1. MoPt2 (Immm), -2% biaxial strain in the (010) plane: r²SCAN lattice constant a 2.702 Å, lattice constant b 4.036 Å, lattice constant c 8.141 Å, density 18.19 g/cm³, mean distance to the nearest neighbour 2.684 Å, shortest distance from Mo to its first shell of neighbours 2.702 Å [measured: MoPt2 (Immm): a = 2.748, b = 3.915, c = 8.238 Å (diffraction, on the paper's own axes)]
2. monoclinic SiF4 (C2/c): HSE06+D3 (remark: doubtful: two programs disagree under rVV10) lattice constant a 9.001 Å, lattice constant b 4.424 Å, lattice constant c 8.483 Å
3. monoclinic Pt4MgGa5 (Cm), uniaxial strain ∥ [001]: +2%: r²SCAN lattice constant a 13.00 Å, lattice constant b 4.200 Å, lattice constant c 7.463 Å, density 11.52 g/cm³, mean distance to the nearest neighbour 2.550 Å, shortest distance from Pt to its first shell of neighbours 2.494 Å
4. K2ZrTaO6 (Fm-3m): r²SCAN lattice constant a 8.174 Å, density 5.429 g/cm³, mean distance to the nearest neighbour 2.179 Å, shortest distance from O to its first shell of neighbours 1.988 Å, longest distance from O to its first shell of neighbours 2.099 Å
5. Zr3GeO8 (I-42m), Pt substituting for Zr (4-fold site), 1 in 12: HSE lattice constant a 4.992 Å, lattice constant c 10.51 Å, mean distance from the doped site to its 4 nearest neighbours 2.005 Å, change in volume per atom 0.204 %
6. monoclinic Bi3SbSe2Te4 (Pm), (010) biaxial strain, ε = -2%: HSE06+D3 lattice constant a 7.240 Å, lattice constant b 4.300 Å, lattice constant c 10.29 Å, density 7.558 g/cm³, mean distance to the nearest neighbour 2.983 Å, shortest distance from Se to its first shell of neighbours 3.002 Å
7. cubic GeTe: PBE0 lattice constant a 5.958 Å [measured: a = 6.01 Å (rocksalt)]
8. CdSc2S4 thiospinel: RPBE lattice constant a 10.942 Å [measured: a = 10.733 Å (spinel)]